Simulation summary

Compound, Symmetry, System, Method, Result, experiment
B6 Hf1 V2, R-3m, -, GGA-PBEsol, mass per unit volume 7.544 g/cm3; avg. NN distance r_NN 1.941 Å; a-axis length 5.251 Å; lattice constant c 9.546 Å; average bond length from Hf to its 12 closest atoms 2.373 Å; average bond length from V to its 12 closest atoms 2.362 Å, -
Mg2 Rh1 Sr2, P2_1/m, -, GGA-PBEsol, magnetization M 0.0 μ_B/atom, -
Ga1 N3 Sc1 Y1, P3m1, -, GGA-PBEsol, "lowest Γ-point phonon frequency excluding acoustic modes (imaginary reported as negative) 93.54 cm-1; orientationally averaged electronic relative permittivity ε_r,∞ 9.818; isotropically averaged linear thermal expansion coefficient (TEC) at 300 K 10.69 ×10⁻⁶ K⁻¹; linear thermal expansion coefficient perpendicular to the c axis at 300 K 10.45 ×10⁻⁶ K⁻¹; linear expansion coefficient α_∥c at 300 K 11.15 ×10⁻⁶ K⁻¹; Grüneisen constant γ at 300 K 2.180", -
O3 Rb2 Ti1, I4mm, -, r²SCAN, ε_∞ 3.55; lowest zone-center optical phonon frequency 19 cm-1; maximum phonon frequency ω_max at Γ (with NAC) 852 cm-1, -
Cu1 Fe2 O4, Cm, -, r²SCAN, volume magnetization μ_0M 0.80 T; magnitude of the spin polarisation of the Fermi-level density of states 95 %; E(lowest non-FM order) − E(FM) -150 meV per magnetic atom, Cu1 Fe2 O4 (phase not stated): saturation magnetisation = 0.17 T (298 K)
Heusler MgPd2In, -, -, r²SCAN, Pd d-band mismatch vs. Cu (occupied states) 0.18 eV, -
Cu3Au-type VIr3, -, -, GGA-PBEsol, a-axis length 3.796 Å; mass per unit volume 19.05 g/cm3; avg. NN distance r_NN 2.684 Å; average bond length from V to its 12 closest atoms 2.684 Å, a = 3.812 Å (L1_2)
Mn1 Te1, P6_3/mmc, -, r²SCAN, Hill shear modulus 24.95 GPa; Young's modulus (Voigt–Reuss–Hill average) 64.66 GPa; maximum atom-resolved spin moment 4.298 μ_B; Voigt-Reuss-Hill Poisson ratio ν_VRH 0.295; aggregate compressional wave velocity V_P 3.726 km s⁻¹, "ordered moment = 4.62 μB (for Mn, at 2 K, by neutron diffraction, on a single crystal); Mn1 Te1 (F-43m): Young's modulus = 34 GPa (film, nanoindentation on the); Mn1 Te1 (hexagonal, P63/mmc): longitudinal speed of sound = 3.42 km/s (82 K, in 40 kOe magnetic field)"
C1 Si1, P3m1, -0.75% biaxial strain in the (0001) plane, PET-OMat-S (machine-learned potential), mean atomic volume 11 Å^3/atom, unstrained C1 Si1 (R3m): volume = 10.33 Å³/atom (diffraction)
Cs2 Po1, Fm-3m, -, HSE, theoretical band gap 2.2 eV, -
Ga1 N3 Sc2, I4/mmm, -, GGA-PBEsol, mass per unit volume 5.233 g/cm3; avg. NN distance r_NN 2.151 Å; a-axis length 3.122 Å; lattice constant c 13.13 Å; ⟨d⟩ from the Ga site to its 6 NNs 2.190 Å, -
B1 Ca1 N1, I4/mmm, -, r²SCAN, mean atomic volume 14 Å^3/atom, -